Computed values

- zinc-blende GaP in F-43m: DFT (LDA) mean linear thermal expansion coefficient at 300 K 4.679 10⁻⁶/K, mean Grüneisen parameter at 300 K 0.690, heat capacity at constant pressure at 300 K 43.50 J/(mol K), entropy at 298.15 K 51.64 J/(mol K); vs lab value: linear thermal expansion coefficient = 5.3 10⁻⁶/K (zincblende, 300 K), Grüneisen parameter = 0.76 (high-temperature value, thermal expansion), heat capacity = 44.2 J/(mol K) (300 K), standard entropy = 12.5 cal/(mol K) (298 K)
- CsON3H2 in Pnma: a learned potential, harmonic, at constant volume, on a structure that the potential relaxed and DFT didn't harmonic heat capacity at 298 K by a learned potential 108.5 J/(mol K)
- defect chalcopyrite cadmium gallium telluride (CdGa2Te4): DFT-PBEsol lowest optical phonon at the zone centre (negative if imaginary) 49.46 cm⁻¹, mean linear thermal expansion coefficient at 300 K 9.352 10⁻⁶/K, mean Grüneisen parameter at 300 K 0.668, heat capacity at constant pressure at 300 K 169.82 J/(mol K), entropy at 298.15 K 306.67 J/(mol K)
- GaF3 in R-3c: DFT-PBEsol entropy at 298.15 K 86.96 J/(mol K); vs lab value: standard entropy = 96 J/(mol K) (298 K)
- Ni2TlS2 in I4/mmm: DFT-PBEsol lowest optical phonon at the zone centre (negative if imaginary) 44.69 cm⁻¹, mean linear thermal expansion coefficient at 300 K 21.75 10⁻⁶/K, mean Grüneisen parameter at 300 K 1.591, heat capacity at constant pressure at 300 K 123.10 J/(mol K), entropy at 298.15 K 197.65 J/(mol K)
- half-Heusler lithium zinc phosphide (LiZnP): r2SCAN, harmonic ratio of the lowest phonon gap's upper edge to its lower (1 if there is no gap) by r2SCAN 1.37, zero-point energy by r2SCAN 47.7 meV per atom, vibrational entropy at 298 K by r2SCAN 73.2 J/(mol K)
- boron oxide (B2O3) in I2_13: PBEsol, harmonic ratio of the lowest phonon gap's upper edge to its lower (1 if there is no gap) by PBEsol 2.19, zero-point energy by PBEsol 129.0 meV per atom, vibrational entropy at 298 K by PBEsol 75.0 J/(mol K), harmonic heat capacity at 298 K by PBEsol 63.5 J/(mol K); vs lab value: B2O3 (phase not stated): standard entropy = 54 J/(mol K) (298 K), heat capacity = 15.04 cal/(mol K) (298 K, crystalline)
- AlB2-type vanadium diboride (VB2) in P6/mmm, at 5 GPa: DFT-PBEsol entropy at 298.15 K 29.607 J/(mol K); vs lab value: VB2 (P6/mmm) at ambient pressure: standard entropy = 30.12 J/(mol K) (298.15 K)
- Th2RuN3 in Immm, element: N: PET-MAD, harmonic, on a structure that the potential relaxed and DFT didn't ratio of the lowest phonon gap's upper edge to its lower (1 if there is no gap) by a learned potential 1.03, zero-point energy by a learned potential 51.1 meV per atom, vibrational entropy at 298 K by a learned potential 159.6 J/(mol K), mean frequency of N's vibrations by a learned potential 417 cm⁻¹, mean force constant of N by a learned potential 166 N/m, root-mean-square displacement of N along one axis at 0 K by a learned potential 0.0579 Å
- LaB2C2 in P4/mbm: PET-OMAD-S (machine-learned potential) lowest optical phonon at the zone centre (negative if imaginary) 105.4 cm⁻¹, mean linear thermal expansion coefficient at 300 K 2.832 10⁻⁶/K, mean Grüneisen parameter at 300 K 0.579, heat capacity at constant pressure at 300 K 74.80 J/(mol K), entropy at 298.15 K 70.85 J/(mol K)
- indium sulfide (In2S3) in Pbcn: a learned potential, quasi-harmonic to first order, at constant pressure, on a structure that the potential relaxed and DFT didn't heat capacity at constant pressure at 300 K by a learned potential 115.5 J/(mol K); vs lab value: In2S3 (tetragonal, I41/amd): heat capacity = 114.6 J/(mol K) (powder, 298.15 K, Tian-Calvet and relaxation calorimetry)
- K3Ag3F13 in P1: PET-OMat, harmonic (on a structure that the potential relaxed and DFT didn't) ratio of the lowest phonon gap's upper edge to its lower (1 if there is no gap) by a learned potential 1.11, zero-point energy by a learned potential 40.4 meV per atom, vibrational entropy at 298 K by a learned potential 640 J/(mol K), harmonic heat capacity at 298 K by a learned potential 418 J/(mol K)